First-principles data

r²SCAN gives tetragonal ZrInAl<sub>2</sub> (P4/mmm) a reflectance (450 nm) of 52 %, a reflectance (550 nm) of 48 %, a reflectance (633 nm) of 44 % and a reflectance (650 nm) of 46 %.
r²SCAN predicts that monoclinic Rb<sub>2</sub>TlYF<sub>6</sub> (P2<sub>1</sub>/c) has a nearest neighbours (Y–F) of 2.17 Å, a nearest neighbours (Tl–F) of 2.70 Å and a nearest neighbours (Rb–F) of 2.79 Å.
r²SCAN gives tetragonal ScZrCo<sub>2</sub> (P4/mmm) a mean Bader basin volume (Sc) of 10.7 Å³, a mean Bader basin volume (Zr) of 14.5 Å³ and a mean Bader basin volume (Co) of 19.4 Å³.
r²SCAN+D3(BJ) gives monoclinic InScGaB<sub>2</sub>N<sub>5</sub> (Cm) a volume of 9.9 Å³ per atom.
r²SCAN+rVV10 predicts that monoclinic GdAg<sub>3</sub>Cl<sub>6</sub> (C2) has a formation energy of -1.44 eV per atom.
HSE06 gives the point defect Cl<sub>O</sub> in monoclinic C<sub>6</sub>H<sub>4</sub>CsNO<sub>3</sub> (P2<sub>1</sub>/c) (on the 4e position, fractional coordinates 0.14, 0.49, 0.16) a transition level above valence band (+1/0) of 1.90 eV, a transition level below conduction band (+1/0) of 1.87 eV, a transition level above valence band (0/-1) of 3.75 eV and a transition level below conduction band (0/-1) of 0.03 eV.
PBEsol gives HgHfCl6 (R-3) (+3% uniaxial strain along [0001]) a volume of 25.2 Å³ per atom.
r²SCAN with HSE06 band edges predicts that N on O's site in Sr2ScSbO6 (P21/c) (site 4e at 0.31 0.23 0.03) has a transition level above valence band (+1/0) of 1.47 eV, a transition level below conduction band (+1/0) of 4.23 eV, a transition level above valence band (0/-1) of 2.30 eV and a transition level below conduction band (0/-1) of 3.41 eV.
r²SCAN with spin–orbit coupling predicts that electrons in Mg2Ge3O8 (C2/m) has a Seebeck coefficient at 600 K (doping 1e+18 per cm³) of -449 μV/K, a Seebeck coefficient at 600 K (doping 1e+19 per cm³) of -255 μV/K and a Seebeck coefficient at 600 K (doping 1e+20 per cm³) of -94 μV/K.
r²SCAN gives cubic CaYB<sub>12</sub> (Fm-3m) a plasma frequency of 4.05 eV, a rms Fermi velocity of 9.37 ×10⁵ m/s and a resistivity times mean free path of 28.3 ×10⁻¹⁶ Ω m².
In experiments on K3AlP2 (P-1), the volume is 29.67 Å³/atom (diffraction). PBEsol predicts that monoclinic K<sub>3</sub>AlP<sub>2</sub> (C2/c) has a volume of 36.3 Å³ per atom.
HSE06 predicts that PtIn2 (Fm-3m) has a bulk modulus of 105 GPa.
r²SCAN predicts that monoclinic PdRhF<sub>6</sub> (P2<sub>1</sub>/c) has a largest spin moment within a sphere of 0.72 μB, a mean spin splitting in the top 1 eV of filled states of 0.024 eV, a mean spin splitting in the bottom 1 eV of empty states of 0.014 eV and a best other order less best altermagnet of 2.3 meV per magnetic atom.
r²SCAN gives orthorhombic GdRe<sub>4</sub>Si<sub>2</sub> (Pnnm) a shear modulus of 113 GPa, a Young's modulus of 294 GPa, a Poisson ratio of 0.30, a density of 14.1 g/cm³, a hydrostatic bulk modulus of 251 GPa and a universal anisotropy index of 0.67.
r²SCAN+U+rVV10 predicts that K2TlMnCl8 (P-1) has an electron mass (along [10−1]) of 1.2 m_e, an electron mass (at 9° from [111]) of 14 m_e and an electron mass (at 18° from the normal to the ac plane) of 35 m_e.
HSE06 predicts that triclinic AgMg<sub>2</sub>Nb<sub>2</sub>O<sub>8</sub> (P-1) has a sizes of the largest moments within atomic spheres (Ag) of 0.54 μB and a sizes of the largest moments within atomic spheres (O) of 0.15 μB.